DFT results

Crystal & Space group & System & Functional & Remark & Result & experiment \\
\hline
ZnMnO$_3$ & Pnma & - & r2SCAN+U & - & effective DOS N$_v$ (T = 300 K) 1.6e+20 cm^-3; energy separation to the next valence band of the same spin 0.00 eV; energy distance to the opposite-spin VBM 0.31 eV & - \\
NaTiSnCl$_6$ & C2/c & - & HSE06 & - & size of the largest magnetic moment inside any titanium atomic sphere 0.83 μB & - \\
Sr$_2$PtIrO$_6$ & C2/m & - & r2SCAN and HSE06 & - & optical permittivity ε$_{opt}$ 9.71; ionic dielectric constant 10.2; refractive index 3.12; birefringence Δn 1.126; below-bandgap Fresnel reflectance 0.264; electronic polarisability 24.1 Å³ per formula unit & - \\
UAuSi & P-6m2 & - & r2SCAN & - & atomic volume 21 Å³ per atom & volume = 20.18 Å³/atom (diffraction) \\
Ca$_3$MgAu$_4$ & P4/mmm & - & r2SCAN & - & R(450 nm) 57 %; R(550 nm) 62 %; R(633 nm) 64 %; R(650 nm) 64 % & - \\
Sr2Cu(AsO4)2 & C2/m & - & r2SCAN+U & - & average atomic basin volume of strontium from Bader analysis 17.5 Å³; average atomic basin volume of copper from Bader analysis 13.6 Å³; average atomic basin volume of arsenic from Bader analysis 7.7 Å³; average atomic basin volume of oxygen from Bader analysis 16.3 Å³ & - \\
Ca$_2$Cu$_3$AuGa$_4$ & P$\bar{4}$m2 & - & r2SCAN & - & electric field gradient V$_{zz}$ at Ca 0.67 ×10²¹ V/m²; η of the EFG at Ca 0.12; magnitude of e²qQ/h at the Ca site 0.665 MHz; highest zero-field quadrupole resonance frequency of the Ca nuclei 0.142 MHz & - \\
ScZn$_3$ & Cmcm & - & r2SCAN & - & Re ε$_r$ at 633 nm wavelength -4.0; ε$_2$ at 633 nm 22 & - \\
YMg$_3$Rh$_8$ & R3m & - & r2SCAN & - & shortest Rh–Rh bond length 2.57 Å; shortest Mg–Rh distance 2.93 Å; shortest Y–Rh distance 3.03 Å & - \\
NaLa(CO$_3$)$_2$ & Pmc2$_1$ & - & an estimate of Ce³⁺'s light (PBEsol ΔSCF and a learned potential's force constants, scaled to measurement) & - & est. Ce(III) 5d-to-4f transition energy in emission 3.30 eV & - \\
SeO2 & P212121 & at 300 K & r2SCAN+rVV10 & - & frequency below which phonons contribute 50% of κ$_L$ 49 cm⁻¹; frequency below which phonons contribute 90% of κ$_L$ 349 cm⁻¹ & - \\
C$_{11}$H$_{12}$O$_5$ & P$\bar{1}$ & - & r2SCAN+rVV10 & - & electron effective mass at 2° from the normal to the bc plane 5.1 m0; electron effective mass at 7° from [01$\bar{1}$] 16 m0; electron effective mass at 28° from [011] 22 m0 & - \\
cobalt(0001)–platinum disulfide monolayer interface & - & - & r2SCAN+rVV10 & - & unrelaxed W$_{sep}$ 1.637 J m⁻²; vertical separation d$_z$ at the interface 2.074 Å; work function Φ of the contact 5.180 eV; vacuum level change (sheet-covered minus bare surface) 0.137 eV & - \\
Sc$_3$Cu$_6$Ga$_5$ & C2/m & neutral vacancy on the Ga sublattice (5-fold site), relative to the pure elements, supercell of 28 atoms & HSE06 & doubtful: it includes the strain energy of another functional's geometry & formation energy E$_f$ 1.8 eV & - \\
Ti$_2$Cu$_3$ & P4/nmm & neutral vacancy on the Cu sublattice, 2c site (0.25, 0.25, 0.46), under Cu-rich conditions & r2SCAN & - & formation energy E$_f$ 1.3 eV & - \\
RaBe(PO$_4$)F & Cc & - & G0W0 from r2SCAN & - & theoretical E$_g$ (G0W0) 9.26 eV & - \\